r2SCAN gives the (010) surface of LaSi2P6 (Cmc21) (ending in 3 P over LaP3) a surface energy σ of 0.71 J m-2.
r²SCAN+U predicts that Mn2 O16 P5 (#13) has a stiffness matrix element C44 of 29.6 GPa, a stiffness matrix element C55 of 40.4 GPa, a stiffness matrix element C66 of 34.3 GPa, a stiffness matrix element C15 of -5.5 GPa, a stiffness matrix element C25 of -9.5 GPa and a stiffness matrix element C35 of 4.0 GPa.
r2SCAN predicts that C4 Cr2 Nb1 Ta1 (#166) has an E_form of -0.34 eV atom⁻¹.
r2SCAN predicts that Li3 Mg2 O6 Ru1 (#12) has a hole eff. mass (14° from [10−1]) of 1.8 m₀, a hole eff. mass (15° from [101]) of 4.6 m₀ and a hole effective mass along the b axis of 6.3 m₀.
r2SCAN predicts that Ba9Ta2(N3)N9 (P-1) has an effective mass of conduction electrons along a direction inclined 17° to the reciprocal lattice vector a* of 3.1 m₀, an electron m* at 19° relative to [1−11] of 6.9 m₀ and an electron effective mass at 16° from the b axis of 9.6 m₀.
rev-vdW-DF2 gives the (1 0 0) face of Ca1 P2 Sr1 Zn1 (#36) (film thickness 8.2 Å) (remark: doubtful: it includes the strain energy of another functional's geometry) a surface energy σ of 1.12 J m-2.
r²SCAN+SOC predicts that O5 V2 (#9) has a carrier concentration n = p in the undoped material at 900 K of 3.7e+15 cm^-3.
r2SCAN predicts that Ca1 Ga4 Ni6 (#187) has a zz component of the Ca electric-field-gradient tensor in its principal axis system of -1.20 ×10²¹ V/m², an asymmetry parameter η of the Ca EFG tensor of 0.00, a magnitude of CQ(Ca) of 1.18 MHz and a highest nuclear quadrupole resonance frequency of calcium of 0.253 MHz.
r2SCAN predicts that Fe6 Ir1 Ni5 (#65) has a Fe-3d N(EF) per eV per Fe atom of 0.75, a Ni-3d N(EF) per eV per Ni atom of 0.45 and an Ir-5d N(EF) per eV per Ir atom of 0.52.
HSE06 predicts that a Ho_In center in In2 S1 Se2 (#109) (remark: 4f levels left out) has a charge-state transition level (0/2−) referenced to the VBM of 2.21 eV and a charge-state transition level (0/2−) under the CBM of 0.14 eV.
r2SCAN gives Al1 C1 O1 Y1 (#186) a square root of the per-axis mean-square displacement (MSD) of Y at 298 K of 0.064 Å, a square root of the per-axis mean-square displacement (MSD) of Al at 298 K of 0.064 Å, a square root of the per-axis mean-square displacement (MSD) of C at 298 K of 0.066 Å and a square root of the per-axis mean-square displacement (MSD) of O at 298 K of 0.069 Å.
r2SCAN predicts that F5 K2 Y1 (#62) (absolute temperature 300 K) has an ω at 50% κph accumulation (100 nm grains) of 53 cm-1 and an ω at 90% κph accumulation (100 nm grains) of 232 cm-1.
r2SCAN gives Mo1 Rh1 Ru1 W1 (#47) an average partial charge on tungsten by Bader partitioning of 0.65 e, an average partial charge on molybdenum by Bader partitioning of 0.65 e, an average partial charge on ruthenium by Bader partitioning of -0.53 e and an average partial charge on rhodium by Bader partitioning of -0.77 e.
r²SCAN+rVV10 predicts that Cu2 Ni1 Te4 Zn1 (#121) has a volume of 25.0 Å^3/atom.
r2SCAN predicts that H1 K1 (#225) has a B/G of 1.30, a longitudinal speed of sound of 4.47 km/s, a transverse sound velocity of 2.76 km/s, a mean sound speed of 3.04 km/s, a Debye temperature of 320 K and an amorphous limit of the lattice thermal conductivity of 0.69 W/(m K).
HSE06 gives Co1 Cr1 O6 W1 (#149) a computed band gap of 2.16 eV.
r2SCAN gives Cd1 Mg4 O6 Zn1 (#164) (uniaxial [0001] strain of -1.6%) an average transverse strain of 0.367 %.
r2SCAN predicts that Sc3MnB7 (Cmcm) has a net spin moment of 0.00 μ_B/atom.
r²SCAN+rVV10 predicts that C9H9N5O3 (#9) has a stiffness matrix element C44 of 1.3 GPa, a stiffness matrix element C55 of 3.6 GPa, a stiffness matrix element C66 of 6.7 GPa, a stiffness matrix element C15 of -2.4 GPa, a stiffness matrix element C25 of -2.0 GPa and a stiffness matrix element C35 of -3.3 GPa.
PBEsol predicts that Pb1 Se5 Sn4 (#87) has a volume of 26.8 Å^3/atom.
r2SCAN predicts that TaCoAu (I4mm) has a zz component of the Ta electric-field-gradient tensor in its principal axis system of 7.36 ×10²¹ V/m², an asymmetry parameter η of the Ta EFG tensor of 0.56, a magnitude of CQ(Ta) of 564 MHz, a highest nuclear quadrupole resonance frequency of tantalum of 117 MHz, a zz component of the Co electric-field-gradient tensor in its principal axis system of -6.80 ×10²¹ V/m² and an asymmetry parameter η of the Co EFG tensor of 0.23.
r2SCAN gives CaTiO3 (Imma) a mean clamped-ion dielectric constant of 5.630 and a directionally averaged long-wavelength refractive index of 2.373. Measurements on CaTiO3 (Pnma) find an electronic permittivity of 5.7 (single crystal, infrared reflectivity fit). Measurements on CaTiO3 (perovskite, Pnma) find a refractive index of 2.34 (mean index).
r²SCAN+rVV10 shifted to the HSE06 gap gives Ag2 Na1 S4 Sb1 (#121) a computed absorption threshold measured from the band-gap energy of 0.07 eV, a lowest photon energy with direct absorption coefficient α_dir ≥ 10 μm⁻¹ of 2.48 eV, a direct-transition absorption coefficient α(589 nm) of 4.1 per μm and a theoretical maximum power conversion efficiency of a 0.5 μm thick solar cell from direct absorption of 23.8 %.
MACE-MPA-0 (machine-learned potential) predicts that In2TeSe (P4mm) has a volume of 29.1 Å^3/atom.